Computed values

With r²SCAN, we obtain for ScMg2Zn3 (P-3m1, #164) a L* value of 81, an a* coordinate in CIELAB color space of 4, a b* coordinate in CIELAB colour space of 3 and a CIELAB chroma C* of 5.
With r2SCAN+rVV10, we obtain for ZrMoSe4 (P2/m, #10) a cell volume per atom of 23 Å3/atom.
Calculations on a Ba interstitial in Ba3TiS5 (I4/mcm, #140) with r2SCAN+rVV10 with HSE06 band edges (remark: further charges may be stable) yield a ZPL (h⁺ capture at q = +1) of 1.59 eV, a relaxation energy for hole capture in charge state +1 of 0.46 eV, a mean phonon energy of the q → q + 1 hole-capture transition with q = +1 of 30 meV, a lower bound on the electron–phonon coupling strength (Huang–Rhys S) for hole capture at defect charge +1 of 15.6, a classical nonradiative hole-trapping barrier (defect charge +1 before capture) of 0.69 eV and a luminescence peak if a centre of charge +1 captures a hole radiatively of 1.13 eV.
Calculations on a neutral Si vacancy in Si2(CN2)N2 (Aea2, #41) with r²SCAN yield a net magnetic moment of the vacancy supercell relative to the pristine supercell of 0.00 μ_B.
Calculations on Mg on In's site in AgZn3InS5 (P1) (site 1a at 0.5 0.74 0.2, in the growth that favours it most) with r2SCAN with HSE06 band edges (remark: further charges may be stable) yield an E_f(q = +1, E_F = E_VBM) of 1.07 eV, an E_f(q = 0, E_F = E_VBM) of 0.98 eV and an E_f(q = -1, E_F = E_VBM) of 1.32 eV.
With r2SCAN+rVV10, we obtain for S (elemental sulfur) (P3221, #154) a shear modulus G of 11 GPa and a Young's modulus of 28 GPa. Measurements on S (Fddd) find a Young's modulus of 19.5 GPa. Measurements on S (orthorhombic, Fddd) find a shear modulus of 5.3 GPa (single crystal, 298 K, isotropic aggregate value).
Calculations on Ag3Pb4F12 (Im-3, #204) with r²SCAN yield a magnetic moment at the Ag site of 0.19 μ_B and a magnetic moment at the F site of 0.03 μ_B.
With HSE, we obtain for MgWO4 (Pbcn) a theoretical smallest valence-to-conduction band separation at the same k-point of 4.46 eV, a theoretical band gap in the presence of spin-orbit coupling of 4.36 eV and a theoretical direct band gap with SOC of 4.38 eV. As measured, MgWO4 (P2/c) has an optical gap of 4.17 eV (at an unstated temperature, by ultraviolet–visible spectroscopy, on a sample made by solid-state reaction) and a band gap of 4.95 eV (77 K, excitation threshold of thermally stimulated luminescence).
With r2SCAN+D3(BJ), we obtain for ordered Cs0.5Rb0.5S (Imm2, #44) an electron effective mass of 0.69 m_0.
Calculations on USbTe (P4/nmm, #129) with r2SCAN+rVV10 yield a density of states at the Fermi energy including spin-orbit interaction of 0.52 per eV per atom.
With r²SCAN, we obtain for orthorhombic Ni9S8 an intraband plasma frequency of 1.35 eV, an rms band velocity at the Fermi level of 1.27 ×10⁵ m/s, an interconnect figure of merit ρλ of 37.8 ×10⁻¹⁶ Ω m², a minimum plasma frequency of 1.19 eV, an ω_p,max of 1.47 eV and a ρ × λ (best axis) of 35.0 ×10⁻¹⁶ Ω m².
With r2SCAN+rVV10 with HSE06 band edges, we obtain for the Pt(001)/pseudobrookite-structured Ta3N5(011) interface a Schottky barrier height for electrons of 0.69 eV.
Calculations on a free-standing 2D crystal of SbS2 (C2/m, #12) (2-layer-thick film) with HSE06+D3 yield a cleavage energy E_cl of 0.3 J m-2.
With vdW-DF3-opt1, we obtain for LaIrH6 (R-3m, #166) an electron effective mass of 0.57 m_0.
With r²SCAN, we obtain for Cr3MnIr12 (P4/mmm, #123) a shortest Cr–Ir distance of 2.65 Å, a shortest Ir–Ir distance of 2.68 Å and a shortest Mn–Ir distance of 2.69 Å.
With r2SCAN+rVV10 with HSE06 band edges, we obtain for O-site N in Li2C6H4O8S2·2H2O (P-1, #2) (2i site at (0.11, 0.86, 0.65), in equilibrium with the host's decomposition products) (remark: further charges may be stable) an E_f(q = 0, E_F = E_VBM) of 1.64 eV and an E_f(q = -1, E_F = E_VBM) of 3.95 eV.